Calculated properties

## HfO2 (space group I41/amd), on the lattice of TiO2
DFT-PBEsol results
theoretical Eg: 4.34 eV
experiment: unstrained HfO2 (phase not stated): band gap 5.8 eV (approximate value)

## CuO₂Sc (space group R-3m), same cell size and shape as CuGaO₂
BLYP results
theoretical Eg: 2.26 eV
experiment: unstrained CuO2Sc (3-layer polytype, R-3m): optical gap 3.88 eV (powder, UV-vis absorption spectra)

## CuAu-ordered AsGa₂Sb (space group P-4m2)
DFT-PBE results
theoretical Eg: 0.00 eV
experiment: GaAs0.5Sb0.5 (alloy, F-43m): band gap 0.81 eV

## GdNdO₃ (space group Cmc2₁)
DFT-HSE06 results
remark: 4f levels left out
theoretical Eg: 4.31 eV

## AuIn₂ (space group Fm-3m), -1% biaxial strain parallel to (001)
DFT-PBEsol results
theoretical Eg: 0.00 eV
experiment: unstrained AuIn2 (Fm-3m): band gap 0 eV (a metal, no gap)

## palmierite-type O₈P₂Sr₃
DD-RSH-CAM with spin-orbit coupling results
theoretical Eg: 9.58 eV

## B₂CLaRh₂ (space group I4/mmm)
WC results
theoretical Eg: 0.00 eV

## zinc-blende SZn
GW (G₀W₀@PBE) results
theoretical Eg: 3.39 eV
experiment: band gap 3.66 eV (β)

## KNa₂P₂Rb₃ (space group P3m1)
an optimally tuned hybrid with spin-orbit coupling results
theoretical Eg: 1.26 eV

## SSe₃Sn₂ (space group P-6m2), same cell size and shape as W₂SSe₃
HSEsol results
theoretical Eg: 0.00 eV

## Ba3ZnMn2O6 (space group C2)
DFT-HSE06 results
theoretical Eg: 2.50 eV

## Mn₂N₃P (space group Cmc2₁)
DFT-HSE06 results
theoretical Eg: 3.56 eV

## Cu2Al2Si3P7 (space group C2)
DFT-r2SCAN results
theoretical Eg: 0.00 eV

## AlCl₆Lu (space group C2)
DFT-HSE06 results
theoretical Eg: 6.12 eV

## Al₂GaInP₄ (space group R3m), (1+1) SL
PBEsol0 results
theoretical Eg: 2.54 eV

## FTl-I
r2SCAN+rVV10 results
theoretical Eg: 2.12 eV